{"formula": "BeV2O4", "sg": "#14", "xc": "r2SCAN+U", "computed direct band gap [eV]": 1.03}
{"formula": "fcc Ir", "sg": "Fm-3m", "case": "+2.4% uniaxial strain along [001]", "xc": "PBE", "volume per atom [Å³ per atom]": 15, "experiment": "unstrained Ir (Fm-3m): volume 14.15 Å³/atom (diffraction)"}
{"formula": "half-Heusler TiCoSb", "sg": "F-43m", "case": "+1.2% biaxial strain in the (001) plane", "xc": "PBEsol", "lowest Γ-point phonon frequency excluding acoustic modes (imaginary reported as negative) [cm-1]": 226.1, "mean electronic dielectric constant ε_∞": 20.11, "average κ_L at room temperature [W/(m·K)]": 21.98, "phonon thermal conductivity κ_ph in the plane normal to c at room temperature [W/(m·K)]": 21.57, "c-axis κ_lat at room temperature [W/(m·K)]": 22.78, "Tr(κ_L)/3 at room temperature with zero isotopic mass variance [W/(m·K)]": 22.51, "experiment": "unstrained TiCoSb (F-43m): thermal conductivity 25 W/(m K) (300 K), thermal conductivity 19 W/(m K) (polycrystal, 295 K)"}
{"formula": "ScAuGe", "sg": "P63mc", "xc": "PBEsol", "remark": "doubtful", "electronic density of states near the Fermi level (within about 0.2 eV) [states/eV per atom]": 0.186}
{"formula": "LiRhCu", "sg": "#156", "xc": "PBE", "total magnetic moment per atom [μB/atom]": 0.0}
{"formula": "K2NiS2", "sg": "#36", "xc": "r2SCAN+rVV10", "total magnetic moment per atom [μB/atom]": 0.0}
{"formula": "GdAuGe", "sg": "#186", "xc": "r2SCAN", "bulk modulus [GPa]": 96}
{"formula": "PtZnGa", "sg": "#216", "xc": "PBE", "total magnetic moment per atom [μB/atom]": 0.0}